Computed values

Within r2SCAN meta-GGA, SrCu2SiS4 [I222] is found to have an average Bader charge of Sr of 1.58 e, an average Bader charge of Cu of 0.46 e, an average Bader charge of Si of 2.68 e and an average Bader charge of S of -1.29 e.
A (20-1) slab of Ti6Ni5Ga [P-1] was studied in r2SCAN meta-GGA, where its vacuum work function equals 4.02 eV.
Within r2SCAN meta-GGA, Sc3IrIn3Sn2 [P-62m] is found to have a real relative permittivity (n² − k²) at 633 nm of 10 and an imaginary dielectric function ε2(633 nm) of 18.
Within r2SCAN+U, Cu6Mn9O20 [P-1] is found to have a cell volume per atom of 10.4 Å^3/atom.
Within r2SCAN meta-GGA, Au4InSb [P2/c] is found to have a closest Au–Au contact distance of 2.79 Å, a NN Au–In separation of 2.79 Å and a NN Au–Sb separation of 2.83 Å.
Within r2SCAN with HSE06 band edges, O-site N (N(O)) in CaZrGeO5 [P-1] (site 2i at 0.31 0.89 0.63) (remark: further charges may be stable) is found to have a N_unpaired (q = +3) of 2, a N_unpaired (q = +2) of 1, a N_unpaired (q = +1) of 0.00, a N_unpaired (q = 0) of 1 and a N_unpaired (q = -1) of 0.00.
CaRuAl2 [Cmcm] was studied in r2SCAN meta-GGA, where its density ρ equals 4.05 g/cc, its energy relative to the most stable decomposition products equals 141 meV atom⁻¹, its energy of cohesion equals 4.33 eV per atom and its DOS at the Fermi level equals 0.62 per eV per atom.
Within r2SCAN+rVV10, In3SbSe6 [P21/m] is found to have a hole effective mass along [010] of 0.49 m_0, a hole mass 8° off the bc-plane normal of 0.81 m_0 and a hole effective mass at 8° from the c axis of 1.7 m_0.
A 2D form of ZrSe2I2 was studied in HSE06 hybrid DFT, where its ionisation energy equals 6.40 eV.
SC16 gallium arsenide was studied in r2SCAN meta-GGA, where its net spin moment equals 0.00 μB per atom.
Within HISS, YO2 [C2/m] is found to have a calculated lowest direct band-gap energy E_dir of 6.724 eV.
Ag2CdSiS4 [I-42m] was studied in HSE06 hybrid DFT, where its calculated Eg (direct) equals 2.26 eV. As measured, Ag2CdSiS4 (Pmn21) has a band gap of 2.56 eV (powder, diffuse reflectance).
Y7InO12 [Pm] was studied in AK13, where its CBM effective mass equals 1.46 m_0.
Within r2SCAN meta-GGA, the Mössbauer signal from 119Sn nuclei in LaMn6Sn4Ge2 [P6/mmm] is found to have a site-averaged isomer shift δIS (CaSnO3 or SnO2 reference) of 2.11 mm/s.
Mg3Sb2O8 [R-3m] was studied in r2SCAN meta-GGA, where its density ρ equals 4.758 g/cc, its average nearest-neighbor distance ⟨dNN⟩ equals 1.931 Å, its cell length a equals 6.138 Å, its cell parameter along the c axis equals 14.26 Å and its average Sb-site bond length (4 nearest neighbors) equals 1.886 Å.
Within r2SCAN with HSE06 band edges, O-site N (N(O)) in Ge(SeO3)2 [Pa-3] is found to have a PL band width W(300 K) for hole capture by the -1 state of 0.64 eV.
CuAg6Au12 [R-3] was studied in r2SCAN meta-GGA, where its cell volume per atom equals 17.1 Å^3/atom.
Within PET-OMat-S (machine-learned potential), VMn3Ga2C2 [P3m1] is found to have an isotropic shear modulus μ (Hill approximation) of 96.93 GPa, a VRH Young's modulus of 241.6 GPa, an elastic stiffness coefficient c11 of 280.6 GPa, an elastic stiffness coefficient c12 of 86.74 GPa, an elastic stiffness coefficient c13 of 106.5 GPa and an elastic stiffness coefficient c33 of 267.7 GPa.
Within optB86b-vdW, tongbaite (chrome carbide) is found to have a net spin moment of 0.00 μB per atom.
N-type conduction in CaLu2O4 [Pnma] was studied in r2SCAN + SOC, where its thermopower S with 1e+18 carriers/cm³ at 900 K equals -617 μV/K, its thermopower S with 1e+19 carriers/cm³ at 900 K equals -419 μV/K, its thermopower S with 1e+20 carriers/cm³ at 900 K equals -227 μV/K and its thermopower S with 1e+21 carriers/cm³ at 900 K equals -70 μV/K.
zirconium trisulfide [Cmcm] was studied in r2SCAN+rVV10, where its in-plane conduction-band effective mass equals 0.58 m_0, its me* (DOS) equals 1.1 m_0, its conduction band effective density of states Nc at 300 K equals 2.8e+19 per cm³, its energy offset of the second conduction band from the first equals 0.40 eV, its effective hole mass equals 2.0 m_0 and its effective mass of holes within the layers equals 1.4 m_0. Experimentally, ZrS3 (P21/m) has a hole mass of 0.87 m_e (along b, nano-ARPES).
Within r2SCAN meta-GGA, HfV6Sn4 [R-3m] is found to have a Hf 5d projected DOS at the Fermi level (states/eV per Hf atom) of 0.29, a V 3d projected DOS at the Fermi level (states/eV per V atom) of 0.66, a Sn 5s projected DOS at the Fermi level (states/eV per Sn atom) of 0.005 and a Sn 5p projected DOS at the Fermi level (states/eV per Sn atom) of 0.056.
Within BEEF-vdW, ordered Ba0.5Sr0.5MgSi [P4mm] (-3.6% uniaxial strain along [100], other dimensions held) is found to have a DOS near EF (about ±0.2 eV) of 0.087 states/eV per atom, a strain energy Es of 9.965 meV atom⁻¹ and a σ_uniaxial (tensile > 0) of -3.331 GPa.
Within the study of a defect in HSE06 (with r2SCAN+rVV10's lattice and size correction), In-site Ag (Ag(In)) in CdInPSe [R3m] is found to have a donor level below the CBM (HSE06) of 1.32 eV, a defect acceptor ionization energy EA − EV calculated with HSE06 of 0.44 eV and a HSE06 ionization energy of the deepest defect level, measured from the nearer band edge of 0.44 eV.
LaZn4Ga3 [P4/mmm] was studied in r2SCAN meta-GGA, where its electric field gradient Vzz at La equals 5.95 ×10²¹ V/m², its EFG asymmetry parameter η at the La site equals 0.00, its magnitude of CQ(La) equals 29.6 MHz, its highest-frequency La NQR line equals 6.35 MHz, its electric field gradient Vzz at Zn equals -2.14 ×10²¹ V/m² and its EFG asymmetry parameter η at the Zn site equals 0.19.
Within r2SCAN meta-GGA, perovskite MnVO3 is found to have a density ρ of 5.21 g/cc, an energy relative to the most stable decomposition products of 53 meV atom⁻¹ and an energy of cohesion of 5.64 eV per atom.
Within HSE06 hybrid DFT, n-type conduction in NaSmTe2 [R-3m] is found to have a thermopower S with 1e+18 carriers/cm³ at 600 K of -599 μV/K, a thermopower S with 1e+19 carriers/cm³ at 600 K of -402 μV/K, a thermopower S with 1e+20 carriers/cm³ at 600 K of -212 μV/K and a thermopower S with 1e+21 carriers/cm³ at 600 K of -71 μV/K.
Within r2SCAN meta-GGA, the Mössbauer signal from 119Sn nuclei in SrPdSn2Ge [I4mm] is found to have a Sn isomer shift relative to CaSnO3 or SnO2 of 2.22 mm/s, a Mössbauer quadrupole splitting of tin of -1.46 mm/s, an electric field gradient Vzz at Sn of 17.3 ×10²¹ V/m² and an EFG asymmetry parameter η at the Sn site of 0.37.
La4CoZn [F-43m] was studied in r2SCAN meta-GGA, where its imaginary part of the interband dielectric function at 0.5 eV equals 115, its imaginary part of the interband dielectric function at 0.75 eV equals 74, its imaginary part of the interband dielectric function at 1 eV equals 57, its imaginary part of the interband dielectric function at 1.25 eV equals 52, its imaginary part of the interband dielectric function at 1.5 eV equals 39 and its imaginary part of the interband dielectric function at 2 eV equals 25.
Within HSE06+BSE, rubidium borohydride [F-43m] (on the lattice of CsBH4) is found to have a binding energy of the first direct exciton of 1.423 eV, an E_opt (first bright exciton) of 5.536 eV and a RI at 589 nm (incl. excitons) of 1.607.
HgGaS2 [I4/mcm] was studied in HSE06 hybrid DFT (remark: without LO-TO splitting), where its top zone-centre optical mode equals 353 cm-1.
Within r2SCAN meta-GGA, La3Ru2Al3 [C2/m] is found to have a ħω_p of 3.00 eV, an RMS Fermi velocity of 4.04 ×10⁵ m/s, a ρλ of 23.0 ×10⁻¹⁶ Ω m², a lowest plasma frequency ωp of 2.33 eV, a plasma frequency along the direction where it is highest of 3.41 eV and a ρλ product along the best axis of 18.5 ×10⁻¹⁶ Ω m².